{"formula": "Al2 As3 Ga1", "sg": "I-4m2", "case": "(100)-oriented surface, d_slab = 8.0 Å", "xc": "DFT-PBE", "theoretical energy band gap [eV]": 1.06}
{"formula": "Cr1 F1 O3 Ti1", "sg": "Cc", "xc": "DFT-PBE", "largest atomic magnetic moment [μ_B]": 2.29, "energy advantage of parallel spin alignment over the best alternative arrangement [meV per magnetic atom]": -0.4}
{"formula": "H3 Mg1 Na1", "sg": "R-3c", "xc": "DFT-r2SCAN", "D_calc [g/cm^3]": 1.51, "energy relative to the most stable decomposition products [meV atom⁻¹]": -20, "cohesion energy [eV atom⁻¹]": 2.25}
{"formula": "As4 Ca1 Rh6", "sg": "R-3m", "xc": "DFT-r2SCAN", "D_calc [g/cm^3]": 9.22, "energy relative to the most stable decomposition products [meV atom⁻¹]": 224, "cohesion energy [eV atom⁻¹]": 4.69, "Fermi-level density of states [per eV per atom]": 0.12}
{"formula": "K2HgO2", "sg": "I4/mmm", "case": "+1% uniaxial strain along [110]", "xc": "DFT-PBEsol", "wavenumber of the lowest-lying optical phonon at the Brillouin zone centre (negative if imaginary) [1/cm]": 80.08, "average high-frequency dielectric constant": 3.151, "n∞ (orientational average)": 1.775}
{"formula": "hexagonal ZnIn2S4", "sg": "P63mc", "case": "two-dimensional (2D) nanosheet, thickness 1 layer", "xc": "r2SCAN+D3(BJ)-ATM", "energy of cleavage [J m⁻²]": 0.50}
{"formula": "Br6 Ce1 Cs2", "sg": "Fm-3m", "xc": "DFT-r2SCAN", "formation energy from the elements [eV atom⁻¹]": -2.00}
{"formula": "I3 K2 Na5 O2", "sg": "I4/mmm", "xc": "DFT-r2SCAN", "formation energy from the elements [eV atom⁻¹]": -1.47}
{"formula": "Ni4 Sn4 Ti1 Zr3", "sg": "P-43m", "xc": "DFT-PBEsol", "longitudinal sound velocity vl (polycrystalline) [km/s]": 5.517, "vt (polycrystal) [km/s]": 3.148, "ΘD (elastic) [K]": 395.8}
{"formula": "alpha-AlH3", "case": "-0.75% biaxial strain parallel to (0001)", "xc": "DFT-PBEsol", "volume [A^3/atom]": 7.9, "measured": "unstrained AlH3 (Pnnm): volume 9.52 Å³/atom (293 K, diffraction)"}
{"formula": "Sr7Pt3", "sg": "P63mc", "xc": "DFT-PBE", "D_calc [g/cm^3]": 5.64, "energy relative to the most stable decomposition products [meV atom⁻¹]": 23, "cohesion energy [eV atom⁻¹]": 3.40, "Fermi-level density of states [per eV per atom]": 0.45}
{"formula": "wurtzite CdTe", "sg": "P63mc", "xc": "r2SCANh", "theoretical energy band gap [eV]": 1.84, "measured": "CdTe (P63mc): band gap 1.47 eV (film, UV-Vis absorption)"}